{"formula": "KCd2AlF8", "sg": "No. 10", "xc": "r²SCAN", "calculated band gap [eV]": 4.26}
{"formula": "Pt3Te2", "sg": "No. 63", "xc": "r²SCAN+rVV10", "volume [Å³ per atom]": 19.9}
{"formula": "CaHfTi2O7", "sg": "No. 2", "case": "O-site vacancy, site 2i at 0.07 0.22 0.79", "xc": "r²SCAN with HSE06 band edges", "remark": "further charges may be stable", "zero phonon line (hole capture at charge +1) [eV]": 3.72, "relaxation energy (hole capture at charge +1) [eV]": 0.47, "mean phonon energy (hole capture at charge +1) [meV]": 78, "lower bound on the Huang Rhys factor (hole capture at charge +1)": 6.0, "classical barrier to nonradiative capture (hole capture at charge +1) [eV]": 5.68, "emission peak if radiative (hole capture at charge +1) [eV]": 3.25}
{"formula": "rutile-type ZrO2", "sg": "No. 136", "xc": "LDA", "calculated smallest direct gap [eV]": 3.509, "measured": "ZrO2 (monoclinic, P21/c): smallest direct gap 5.3 eV (electron energy loss spectroscopy)"}
{"formula": "BaGd2Te4", "sg": "No. 62", "xc": "HSE06", "calculated least direct gap [eV]": 1.39, "calculated band gap with spin-orbit coupling [eV]": 1.20}
{"formula": "HgFeF6", "sg": "P-1", "xc": "r²SCAN+U", "magnetic moment [μB per atom]": 0.00}
{"formula": "Ba5Gd8Co4O21", "sg": "No. 87", "xc": "HSE06", "sizes of the largest moments within atomic spheres (Gd) [μB]": 6.88, "sizes of the largest moments within atomic spheres (Co) [μB]": 2.52}
{"formula": "HgZnSe (18.75% Hg)/MgS heterojunction on a (001) Hg0.1875Zn0.8125Se substrate", "xc": "HSE06+SOC", "electron barrier from the first layer into the second [eV]": 1.10, "hole barrier from the first layer into the second [eV]": 1.66, "calculated first layer's gap [eV]": 1.67, "calculated second layer's gap [eV]": 4.42}
{"formula": "Sr3SnBi3", "sg": "No. 62", "xc": "r²SCAN+rVV10", "mean Bader basin volume (Sr) [Å³]": 22.5, "mean Bader basin volume (Sn) [Å³]": 31.7, "mean Bader basin volume (Bi) [Å³]": 52.9}
{"formula": "ZnTe", "sg": "No. 216", "case": "hole transport", "xc": "HSE06+SOC", "Seebeck coefficient at 300 K (doping 1e+18 per cm³) [μV/K]": 450, "Seebeck coefficient at 300 K (doping 1e+19 per cm³) [μV/K]": 257, "Seebeck coefficient at 300 K (doping 1e+20 per cm³) [μV/K]": 96, "Seebeck coefficient at 300 K (doping 1e+21 per cm³) [μV/K]": 28}
{"formula": "CuZnF5", "sg": "No. 14", "xc": "r²SCAN", "hole mass (along a) [m_e]": 4.4, "hole mass (along b) [m_e]": 6.5}
{"formula": "In2GeSe", "sg": "I-42d", "xc": "r²SCAN", "density [g/cm³]": 5.35, "cohesive energy [eV/atom]": 3.14}
{"formula": "cubic LiCl(100)/β-TeO3(01-12) interface", "xc": "r²SCAN+rVV10 with HSE06 band edges", "valence offset (film less substrate) [eV]": 2.49, "conduction offset (film less substrate) [eV]": 7.24}
{"formula": "HoCd4", "sg": "No. 74", "case": "(105) slab", "xc": "r²SCAN", "work function [eV]": 3.85}
{"formula": "Zr2Pt2Zn3", "sg": "No. 12", "xc": "r²SCAN", "states at the Fermi level [per eV per atom]": 0.46}
{"formula": "ScCl4", "sg": "No. 12", "xc": "r²SCAN+rVV10", "volume [Å³ per atom]": 30.2}